First-principles data

GeSi (P-3m1, #164) | GFN1-xTB (tight binding) | average volume per atom 23 A^3/atom
KNaO3Si (P21, #4) | an estimate of the light of Eu²⁺ (r²SCAN+U ΔSCF and a learned potential's force constants for a structure that it relaxed and DFT didn't) | estimated Stokes shift of the Eu²⁺ emission 0.45 eV | estimated Eu²⁺ emission bandwidth at 300 K 271 meV
CuH3Li (Pm-3m, #221) | phonons alone in r²SCAN, at 300 K | electronic mean free path ℓ at T = 300 K calculated with r²SCAN 11.3 nm
AgMgSb (F-43m, #216) | r2SCAN | density of states N(E) averaged over approximately E_F ± 0.2 eV 0.115 states/eV per atom
Cs3Cl4 (P4/mmm) | PBE | total magnetic moment per atom 0.0 μB/atom
Cl2O6P2Sn (P-3, #147) | r²SCAN+rVV10 | shear modulus μ 14 GPa | Young's modulus 32 GPa
GaBPSb (P3m1) | GLLB-SC | electron effective mass m* 0.31 m₀
rutile-type O2Si | GW (G0W0@PBE) | calculated minimum direct energy gap 8.323 eV; vs measured: optical gap = 8.75 eV (single crystal, 290 K, optical absorption threshold)
IIn (Cmcm, #63) | revTPSS | average volume per atom 36 A^3/atom; vs measured: volume = 37.20 Å³/atom (diffraction)
Hf2TiNbN4 (I-4m2) | PBE | enthalpy of formation -1.6 eV/atom
CMoNTi (R3m, #160) | AM05 | enthalpy of formation -0.8 eV/atom
antifluorite Na2Te | GW (G0W0@PBE) | calculated VBM–CBM gap 3.5 eV
ZnTe:Li,S ([Li] = 10^18.85 cm⁻³, [S] = 10^20.7 cm⁻³) grown at 1000 °C with anion share 1 | HSE (33% exact exchange) defect energies in mass action | log10 hole carrier concentration (cm-3) 18.87 | log₁₀(compensating charge density/cm⁻³) 16.4 | dopant chemical potential relative to saturation -0.189 eV
AuK3O2 (Ibam, #72) | r²SCAN+rVV10 | total magnetic moment per atom 0.0 μB/atom
rock-salt NSc | PBEsol | density of states N(E) averaged over approximately E_F ± 0.2 eV 0.031 states/eV per atom | shear modulus (VRH average) 166.4 GPa | E_VRH 396.4 GPa | C11 429.5 GPa | C12 106.4 GPa | C44 169.7 GPa
HfSe2, sheet, +2.4% uniaxial strain in its plane, at right angles to a shortest lattice vector | MACE-MPA-0 (machine-learned potential) | lowest zone-centre optic mode frequency (negative when imaginary) 103.5 cm⁻¹
HoO2SbTh (I4mm, #107) | r2SCAN | density ρ 9.31 g/cc
BaMnSbO6 (P312) | r²SCAN+U | density ρ 5.11 g/cc | E_compound − E_competing phases 122 meV/atom | density of states at the Fermi energy 0.17 per eV per atom
alpha-B2O3 | r2SCAN | average volume per atom 9 A^3/atom; vs measured: volume = 9.05 Å³/atom (diffraction)
fergusonite LaNbO4 (C2/c, #15) | r2SCAN | density ρ 5.85 g/cc | E_compound − E_competing phases -84 meV/atom | cohesive energy (E_coh) 7.05 eV/atom; vs measured: density = 5.906 g/cm³ (monoclinic, powder, X-ray density, XRD unit cell)
tetragonal C2Sr, +1% uniaxial strain along [110] | PBE0@PBE | calculated minimum direct energy gap 4.510 eV
Cl4I2K2Te (C2/m, #12) | HSE06 | calculated VBM–CBM gap 2.8 eV
AlNaSSe (Pna21, #33) | G0W0@r²SCAN | calculated E_g,dir − E_g (G0W0, no excitonic effects) 0.18 eV
CrLa2O6V (P21/c, #14) | HSE06 | calculated VBM–CBM gap 2.7 eV
A15 V3Pt (Pm-3n) | PBEsol | enthalpy of formation -0.5 eV/atom
Al3C4ScTi (P63mc, #186) | r2SCAN | enthalpy of formation -0.5 eV/atom
MgO3V (R-3, #148) | PBEsol | density ρ 4.16 g/cc | density of states at the Fermi energy 0.48 per eV per atom
AsCs2LiO4 (Cmc21, #36) | HSE06 | calculated lowest direct bandgap 5.95 eV
Cs2O9Os2 (R-3m, #166) | r2SCAN | average volume per atom 23 A^3/atom
geikielite (MgO3Ti) (R-3, #148), (0001) surface, 4.7 Å film | HSEsol | surface EA 1.6 eV
Pt2Se2Ta11W3 (P4mm, #99), compare: mixture | RPBE against the same mixture | RPBE reaction energy for formation from the competing phases 53 meV/atom
AgBr6IrRb2 (R-3m, #166) | HSE06 | calculated lowest direct bandgap 2.38 eV